We ran DFT-r2SCAN on FeCo3 (space group P-1) and found that its hull distance is 22 meV per atom, its cohesive energy of the solid is 4.80 eV per atom, its N(EF) is 0.75 per eV per atom, its bare electronic specific heat coefficient γ is 7.04 mJ/(mol K²) and its D_calc is 8.64 g/cm^3.

We ran DFT-r2SCAN on intermetallic Ti₅Co₆In (space group Cmmm) and found that its hull distance is 3 meV per atom, its cohesive energy of the solid is 4.89 eV per atom, its N(EF) is 0.36 per eV per atom, its bare electronic specific heat coefficient γ is 10.1 mJ/(mol K²) and its D_calc is 7.21 g/cm^3.

We ran DFT-r2SCAN on intermetallic CaPd₄ZnAl₂ (space group R3̄m) and found that its hull distance is 72 meV per atom, its cohesive energy of the solid is 4.14 eV per atom, its N(EF) is 0.36 per eV per atom, its bare electronic specific heat coefficient γ is 6.80 mJ/(mol K²) and its D_calc is 7.22 g/cm^3.

When magnesium gold antimonide (Mg₄Au₅Sb) (space group P4/mmm) is calculated with DFT-r2SCAN, the hull distance is 88 meV per atom, the cohesive energy of the solid is 3.09 eV per atom, the N(EF) is 0.27 per eV per atom, the bare electronic specific heat coefficient γ is 6.3 mJ/(mol K²), the D_calc is 10.81 g/cm^3 and the SOC-corrected formation energy is -0.445 eV per atom.

In the lab, NiLaO3 (R-3c) shows a Sommerfeld coefficient of 11.7 mJ/(mol K²) (on a single crystal). When perovskite NiLaO₃ (space group R3̄c) is calculated with PBEsol+DMFT, the γ is 9.925 mJ/(mol K²).

We ran PBEsol+DMFT on NbPd2 (space group Immm) and found that its γ is 4.575 mJ/(mol K²).

When gadolinium cobalt silicide (Gd₂Co₃Si₅) (space group Ibam) is calculated with DFT-r2SCAN, the hull distance is 6 meV per atom, the cohesive energy of the solid is 5.24 eV per atom, the N(EF) is 0.49 per eV per atom, the bare electronic specific heat coefficient γ is 11.6 mJ/(mol K²) and the D_calc is 7.06 g/cm^3.

We ran DFT-r2SCAN on Au5Sn with Pd on 8 of 20 Au sites and In on 2 of 4 Sn sites and found that its relative formation volume is -6.23 %, its formation energy relative to the pure elements is -0.253 eV/atom and its ΔE vs. competing phases is 0.036 eV/atom.

We ran PBEsol+DMFT on Ru₂Mn₂YLaP₄ (space group C222) and found that its γ is 15.53 mJ/(mol K²).

We ran DFT-r2SCAN on CdAlBiTe (space group R3m) and found that its entropy S at T = 298.15 K is 169.64 J/(mol K).

We ran PBEsol+DMFT on intermetallic Ni₈In (space group I4/mmm) and found that its γ is 103.68 mJ/(mol K²).

When yttrium gold silicide (Y₂AuSi₂) (space group P4/mbm) is calculated with DFT-r2SCAN, the hull distance is 67 meV per atom, the cohesive energy of the solid is 5.04 eV per atom, the N(EF) is 0.46 per eV per atom, the bare electronic specific heat coefficient γ is 5.40 mJ/(mol K²), the D_calc is 7.04 g/cm^3 and the SOC-corrected formation energy is -0.855 eV per atom.

We ran r²SCAN+U+rVV10 on Cs3V2Br9 (space group P63/mmc) and found that its isochoric heat capacity CV at T = 50 K is 193 J/(mol K), its isochoric heat capacity CV at T = 100 K is 280 J/(mol K), its isochoric heat capacity CV at T = 200 K is 326 J/(mol K), its isochoric heat capacity CV at T = 298 K is 339 J/(mol K), its isochoric heat capacity CV at T = 600 K is 346 J/(mol K) and its isochoric heat capacity CV at T = 1000 K is 349 J/(mol K).

When MgBa₂TeO₆ (space group Fm3̄m) is calculated with DFT-PBEsol, the lowest zone-center optical phonon frequency (negative if imaginary) is 122.7 1/cm, the relative permittivity εr (electronic contribution, averaged over directions) is 4.096, the average linear thermal expansion coefficient at 300 K is 11.48 ppm/°C, the Grüneisen constant γ at 300 K is 1.724, the heat capacity at constant pressure (300 K) is 204.2 J/(mol K) and the entropy S at T = 298.15 K is 219.6 J/(mol K).

We ran PBEsol, harmonic, at constant volume on Sr2Zr7O16 (space group P-1) and found that its vibrational heat capacity at 298 K from PBEsol harmonic phonon calculations is 488 J/(mol K).

We ran DFT-r2SCAN on calcium copper magnesium oxide (CaCuMg₁₄O₁₆) (space group Pmmm) and found that its S_vib at 50 K is 6 J/(mol K), its S_vib at 100 K is 58 J/(mol K), its S_vib at 200 K is 266 J/(mol K), its S_vib at 298 K is 477 J/(mol K), its S_vib at 600 K is 954 J/(mol K) and its S_vib at 1000 K is 1344 J/(mol K).